We ran r²SCAN on zabuyelite (Li2CO3) and found that its magnetic moment is 0.00 μB per atom.
We ran r²SCAN+rVV10 on Br2 Cl1 Pb1 Tl1 [Cmcm] and found that its lowest optical vibration is 24 cm⁻¹, its highest vibration at Γ, with the longitudinal shift is 221 cm⁻¹, its total width of the hyperbolic ranges is 119 cm⁻¹ and its lowest polar vibration is 36 cm⁻¹.
We ran PBE force theorem on Ni3 Zn1 [Pm-3m] (transition: Curie) and found that its Curie-Weiss temperature by the force theorem is 221 K, its magnon bandwidth by the force theorem is 333 meV and its spin-wave stiffness by the force theorem is 594 meV Å².
As measured, unstrained GeO2 (rutile, P42/mnm) has a band gap of 4.68 eV. When rutile GeO2 [P42/mnm] (+1.5% biaxial strain in the (001) plane) is calculated with GW (G0W0 from PBEsol), the computed band gap is 3.47 eV.
In experiments on SbO2 (C2/c), the volume is 12.66 Å³/atom (diffraction). When beta-SbO2 is calculated with r²SCAN, the volume is 12.9 Å³ per atom.
When ScCuSn [P63mc] (element: Sn) is calculated with r²SCAN, harmonic, the lowest optical phonon at Γ (negative if imaginary) by r2SCAN is 100 cm⁻¹, the highest phonon at Γ without the LO shift by r2SCAN is 252 cm⁻¹, the lowest phonon among the waves that double the cell (negative if imaginary) by r2SCAN is 70 cm⁻¹, the most imaginary phonon (negative, or 0 if there is none) by r2SCAN is 0 cm⁻¹, the top of the phonon spectrum by r2SCAN is 252 cm⁻¹ and the mean phonon frequency by r2SCAN is 160 cm⁻¹.
When Al3 La1 Ni1 [I4mm] is calculated with r²SCAN, the bulk modulus is 90 GPa.
When Mo1 P1 [P-6m2] (+4.5% biaxial strain in the (10-10) plane) is calculated with GGA-PBEsol, the lowest optical phonon at the zone centre (negative if imaginary) is 353.8 cm⁻¹, the electron-phonon coupling constant λ is 0.352 and the electrons' mean free path at 300 K is 7.619 nm.
We ran PET-MAD-S 1.6 (machine-learned potential) on Sc4CuAu3 [Im-3m] (remark: doubtful: the cell and its end members may not have kept one structure) and found that its energy of mixing from ScAu and ScCu in the Pm-3m structure is 3.690 meV/atom.
We ran r²SCAN on H2 Nb1 Rh1 Sc1 [P4/nmm] and found that its formation energy is -0.56 eV per atom.
We ran GGA-PBEsol on a (0001)-oriented α-Ga2O3 surface (6.7 Å film) and found that its surface energy is 1.02 J/m².
As measured, Al2 Cu1 Mg1 (Cmcm) has a formation enthalpy of -0.164 eV per atom. When Al2 Cu1 Mg1 [Cmcm] is calculated with r²SCAN, the formation energy is -0.20 eV per atom.
We ran r²SCAN on Cs2 O9 Os2 [R-3m] and found that its density is 4.87 g/cm³ and its cohesive energy is 4.59 eV/atom.
When SbF5 [P21] is calculated with r²SCAN+U, the formation energy is -2.41 eV per atom.
When Al1 Sb1 Sr1 Te4 [P21/c] is calculated with r²SCAN, the volume is 35.1 Å³ per atom.
We ran r²SCAN, from the optical spectrum on Ir4 Mg1 Rh4 [P-3m1] and found that its plasma energy of the free electrons is 5.28 eV.
We ran r²SCAN+rVV10 on As1 Cs1 Mn4 Se3 [Amm2] and found that its formation energy is -0.90 eV per atom.
When Ba1 F12 Pb3 [Cm] is calculated with r²SCAN+rVV10, the computed band gap is 2.90 eV.
When Ag4 F3 K1 [P-3m1] is calculated with r²SCAN, the density is 5.96 g/cm³, the energy above competing phases is 60 meV/atom, the cohesive energy is 3.18 eV/atom and the states at Fermi level is 0.10 per eV per atom.
When Br6 Rb1 V1 W1 [P3] is calculated with r²SCAN+U+rVV10, the volume is 33.1 Å³ per atom.
When In1 Pb2 Rh2 [P63/mmc] is calculated with r²SCAN, the magnetic moment is 0.00 μB per atom.
We ran r²SCAN+rVV10 on Cl3 Mg1 Tl1 [Cmcm] and found that its density is 4.64 g/cm³, its energy above competing phases is 10 meV/atom and its cohesive energy is 3.46 eV/atom.
When Cs1 K2 P1 [Fm-3m] is calculated with r²SCAN, the least direct gap in r2SCAN, from whose bands the model starts is 1.84 eV.
In experiments on bulk SiO2 (P42/mnm), the optical gap is 8.75 eV (single crystal, 290 K, optical absorption threshold). We ran PW91 on the (001) surface of stishovite (SiO2) [P42/mnm] (5.4 Å film) and found that its computed band gap is 4.17 eV.
We ran r²SCAN+rVV10 on a (211)-oriented Pd3 Se4 Th1 surface [Pm-3n] and found that its work function is 4.72 eV.
In experiments on ZrB2 (P6/mmm), the resistivity is 9.2 μΩ cm (AlB2 type, 293 K). We ran r²SCAN on AlB2-type ZrB2 and found that its phonon-limited resistivity at 300 K is 5.1 μΩ cm.
We ran r²SCAN+rVV10 on Ga1 I4 Na1 [Pc] and found that its density is 4.04 g/cm³ and its cohesive energy is 2.50 eV/atom.
We ran GGA-PBEsol on Al2 B1 N3 [I-4m2] and found that its density is 3.339 g/cm³, its mean distance to the nearest neighbour is 1.765 Å, its lattice constant a is 2.891 Å, its lattice constant c is 12.71 Å and its mean distance from the N site to its 4 nearest neighbours is 1.796 Å.
We ran r²SCAN on SrSnF6 [R-3] and found that its density is 3.35 g/cm³, its energy above competing phases is 16 meV/atom and its cohesive energy is 4.61 eV/atom.
Measurements on CaSO4 (Cmcm) find a volume of 12.73 Å³/atom (diffraction). When CaSO4 [F-43m] is calculated with RPBE, the volume is 26.6 Å³ per atom.
We ran GGA-PBE on SrP2N4 [P6322] and found that its formation energy is -0.78 eV per atom.
We ran GGA-PBE on B1 Gd1 Ru4 Si3 [P4/nmm] and found that its largest atomic moment is 6.95 μB, its size of the spin polarisation at Fermi level is 2 % and its lead of parallel spins over the best other order is 0.0 meV per magnetic atom.